DFT results

According to HSE, Rb2GdScO4 in P-31m has a computed band gap of 5.03 eV.

According to r²SCAN, a (0 3 1)-oriented surface of Al5Ir3Li4 in Imm2, orthorhombic has a surface energy of 1.25 J/m2.

According to r²SCAN, M′-type neodymium tantalate has a mean on site force constant (Nd) of 226 N/m, a mean on site force constant (Ta) of 585 N/m and a mean on site force constant (O) of 223 N/m.

According to r²SCAN, silver aluminium sulfide (AgAlS2) in P3m1, trigonal has an elastic constant (C11) of 136 GPa, an elastic constant (C12) of 53.7 GPa, an elastic constant (C13) of 49.6 GPa, an elastic constant (C33) of 185 GPa, an elastic constant (C44) of 19.7 GPa and an elastic constant (C14) of -0.4 GPa.

According to r²SCAN, Ru4MnV3 in R-3m, rhombohedral has a volume of 13.4 Å³/atom.

At the r²SCAN level, Ag5PdAl in P1 (at 12 GPa) shows a density of states within about 0.2 eV of the Fermi level of 0.277 states/eV per atom.

At the r²SCAN+U+rVV10 level, Mn(NH2SO3)2·4H2O in P21/c, monoclinic shows a hole mass (along b) of 5.9 m_e and a hole mass (along a) of 8.2 m_e.

At the GGA-PBEsol level, Ba2DyBiO6 in Fm-3m (at 4 GPa) shows a volume of 15.4 Å³/atom. In experiments on Ba2DyBiO6 (Fm-3m) at ambient pressure, the volume is 15.81 Å³/atom (diffraction).

At the r²SCAN level, RhLi2K2O4 in C2/m, monoclinic shows a largest spin moment on one atom of 0.563 μB.

According to r²SCAN, InLa2SbO7 in Imma, orthorhombic has a rms displacement at 298 K (La, a) of 0.075 Å, a rms displacement at 298 K (La, b) of 0.071 Å, a rms displacement at 298 K (La, c) of 0.074 Å, a rms displacement at 298 K (In, a) of 0.063 Å, a rms displacement at 298 K (In, b) of 0.061 Å and a rms displacement at 298 K (In, c) of 0.062 Å.

At the G0W0+BSE level, AlSiO3 in P-31m, trigonal (+1.5% equibiaxial strain in (0001), other strain components zero) shows a binding energy of the lowest direct exciton of 0.814 eV, an energy of the lowest bright exciton of 7.126 eV and a refractive index at 589 nm with excitons of 1.735.

According to r²SCAN+rVV10, rutile-type TiO2(101) covered by Ni(001) (remark: this method failed a lab check: a work of adhesion's change between two substrates) has a work of separation of 1.81 J/m², a work of adhesion (at most twice the metal's surface energy) of 1.81 J/m² and a contact angle of 112 degrees. When Ni on TiO2 is measured, the work of adhesion is 1.76 J/m² (liquid metal, sessile drop).

At the r²SCAN level, NaSH in P21/m shows an elastic constant (C11) of 37.1 GPa, an elastic constant (C12) of 17.8 GPa, an elastic constant (C13) of 10.8 GPa, an elastic constant (C22) of 37.7 GPa, an elastic constant (C23) of 17.1 GPa and an elastic constant (C33) of 40.7 GPa.

According to r²SCANh, HgLi2SiSe4 in Pmn21, orthorhombic has a computed band gap of 2.37 eV.

At the r²SCAN+rVV10 level, La2NiBeI in P-6m2 shows a mean Bader charge (La) of 1.27 e, a mean Bader charge (Ni) of -2.22 e, a mean Bader charge (Be) of 0.51 e and a mean Bader charge (I) of -0.83 e.

At the r²SCAN level, Al4IrRh in C2/m, monoclinic shows an electrons per atom (filled shells, Rh 4d) of 8.4, a band centre from the Fermi level (filled shells, Rh 4d) of -3.41 eV, an electrons per atom (filled shells, Ir 5d) of 8.1, a band centre from the Fermi level (filled shells, Ir 5d) of -3.64 eV, an electrons per atom (filled shells, Al 3p) of 2.2 and a band centre from the Fermi level (filled shells, Al 3p) of -4.67 eV.

At the LDA level, 4H-zinc sulphide (uniaxially strained by +1% along [11-20]) shows an energy relative to the unstrained cell of 0.591 meV/atom and a uniaxial stress, positive in tension of 0.996 GPa.

According to r²SCAN+rVV10, h-BN in P63/mmc has a lattice thermal conductivity along a at 300 K by the Boltzmann equation in r2SCAN of 294.63 W/(m K), a lattice thermal conductivity along b at 300 K by the Boltzmann equation in r2SCAN of 294.63 W/(m K), a lattice thermal conductivity along c at 300 K by the Boltzmann equation in r2SCAN of 6.65 W/(m K), a free path beyond which half of the heat is carried at 300 K by the Boltzmann equation in r2SCAN of 76.9 nm, a mean lattice thermal conductivity with one isotope of each element at 300 K by the Boltzmann equation in r2SCAN of 251.54 W/(m K) and a share of the heat-carrying phonons' scattering that is by four-phonon collisions at 300 K by the Boltzmann equation in r2SCAN of 9.0 %. As measured, BN (P63/mmc) has a thermal conductivity of 390 W/(m K) (h-BN, in the basal plane, 298 K) and a thermal conductivity of 2.9 W/(m K) (hexagonal (α-BN), along c).

At the r²SCAN+rVV10 level, C13H14BrN3O2 in P-1, triclinic shows a shear modulus of 5.7 GPa, a Young's modulus of 15.1 GPa, a Poisson ratio of 0.33, a density of 1.67 g/cm³, a hydrostatic bulk modulus of 14.2 GPa and a universal anisotropy index of 4.2.

At the GGA-PBEsol level, ordered Hg0.25Zn0.75Te in R3m, rhombohedral (remark: doubtful) shows a lattice thermal conductivity along the c axis at 300 K of 1.524 W/(m K).

At the r²SCAN+rVV10 level, Fm-3m LiF(100) on Pm-3m RbCaF3(100) shows a work of separation of 0.446 J/m², a shortest distance across of 2.06 Å and an interface dipole of 1.11 eV.

According to r²SCAN, Au5Pd6Sb in Immm, orthorhombic has a volume of 16.5 Å³/atom.

At the r²SCAN level, magnesium sulfide (MgS) in R3m, rhombohedral (for T = 300 K) shows a frequency below which heat is carried in 100 nm grains (50%) of 120 cm-1 and a frequency below which heat is carried in 100 nm grains (90%) of 221 cm-1.

At the r²SCAN+rVV10 level, NaAg2GeF8 in P2/m shows a field gradient Vzz (Na) of -2.21 ×10²¹ V/m², a field gradient's asymmetry (Na) of 0.54, a quadrupole coupling size (Na) of 5.57 MHz, a highest NQR line (Na) of 2.92 MHz, a field gradient Vzz (Ag) of -7.79 ×10²¹ V/m² and a field gradient's asymmetry (Ag) of 0.78.

At the r²SCAN level, Am3GaO6 in Cmc21, orthorhombic shows a mean electron effective mass of 25.00 m_e.

At the r²SCAN level, V3Ir/InP(100) shows an interface energy of 1.07 J/m².

At the r²SCANh level, CaGe3S4 in Pm, monoclinic (ε_biax = +1.2% in the (010) plane) shows a computed band gap of 1.17 eV.

At the r²SCAN level, ZnLa in Pnma, orthorhombic shows a colour CIELAB (L*) of 85, a colour CIELAB (a*) of -2, a colour CIELAB (b*) of 2 and a colour CIELAB (C*) of 3.

At the r²SCAN level, a (1 0 -1)-oriented surface of V3AlO9 in C2/c, monoclinic (outermost layer O, subsurface O) shows a mean surface energy of 0.54 J/m², a filled surface states above valence top of 0.70 eV and a mean tensile surface stress averaged over directions of 0.0 N/m.

At the r²SCAN+rVV10 level, AlSr2GeP in P21/m, monoclinic shows a bulk over shear modulus of 1.67, a longitudinal sound speed of 4.44 km/s, a transverse sound speed of 2.56 km/s, a mean sound speed of 2.85 km/s, a Debye temperature of 278 K and a minimum lattice thermal conductivity of 0.57 W/(m K).

According to LDA, IrRbSe2 in R3m, rhombohedral (cell parameters taken from KIrSe2) has a computed smallest direct gap of 0.969 eV.

According to r²SCAN, MgCa2O3 in P-3m1, trigonal has an electron density of states mass of 1.6 m_e, an effective density of conduction states at 300 K of 5.3e+19 per cm³, a distance to the next conduction band of 1.80 eV, a hole mass of 1.5 m_e, a hole density of states mass of 1.5 m_e and an effective density of valence states at 300 K of 4.5e+19 per cm³.